Simulation summary

## NH4YbP2O7 [P21/c]
r2SCAN results
density-of-states mass of conduction electrons: 15 mₑ
effective conduction band density of states (300 K): 1.5e+21 per cm³
energy difference from the first conduction band to the next with the same spin: 0.00 eV
energy of the opposite-spin conduction band minimum above the CBM: 4.45 eV
hole effective mass: 24 mₑ
effective hole mass for density of states calculations: 9.7 mₑ

## CuSiP2 [P-4m2]
PBEsol results
ρ(300 K): 29 μΩ·cm

## Mn3Bi2Se2 [C2/m]
r2SCAN results
E_form: -0.4 eV per atom

## CH₃N₂ORb [No. 61]
r2SCAN+rVV10 results
rubidium electric field gradient (Vzz): -3.44 ×10²¹ V/m²
EFG asymmetry parameter η at the Rb site: 1
Rb quadrupolar coupling magnitude: 11.1 MHz
frequency of the uppermost Rb NQR line: 6.40 MHz
carbon electric field gradient (Vzz): 2.83 ×10²¹ V/m²
EFG asymmetry parameter η at the C site: 0.75

## Ac2SiI2 [R-3m], at 600 K
r2SCAN+rVV10 results
phonon frequency below which 50% of the heat is carried for a grain size of 100 nm: 37 cm^-1
phonon frequency below which 90% of the heat is carried for a grain size of 100 nm: 95 cm^-1

## fluorite-type BaF₂
PBE+D3 results
atomic volume: 20 A^3/atom
observed: volume = 19.86 Å³/atom (diffraction)

## Al₂GaY [No. 123]
HSE12s results
DOS within ~0.4 eV of EF: 0.299 states/eV per atom

## Al₂InAu₂ [No. 194]
r2SCAN results
remark: metallic, and in good metals electrons carry most of the heat
B/G: 3.65
compressional wave velocity: 3.84 km s⁻¹
shear wave velocity: 1.72 km s⁻¹
mean acoustic wave velocity: 1.94 km s⁻¹
ΘD: 214 K
minimum lattice contribution to the thermal conductivity: 0.55 W/m-K

## amorphous zinc gallium hafnium oxide (Ga/(Zn+Ga+Hf) = 0.32, Hf/(Zn+Ga+Hf) = 0.11)
r2SCAN results
remark: a learned potential made the glass
DC dielectric constant: 14.144

## BaMn2O4 [P21/m], at 600 K
r2SCAN+U results
median phonon MFP for thermal transport: 4.0 nm
κ-weighted median phonon speed: 3.0 km s⁻¹
median relaxation time of heat-carrying phonons: 1.2 ps

## luzonite-type Ga₃InN₄, Fe-on-Ga substitution, in equilibrium with the host's decomposition products
r2SCAN with HSE06 band edges results
formation energy (charge 0, Fermi level at VBM): 0.48 eV
formation energy (charge -1, Fermi level at VBM): 3.24 eV

## HfW7 [Im-3m]
r2SCAN results
magnetic moment per atom: 0.0 μB per atom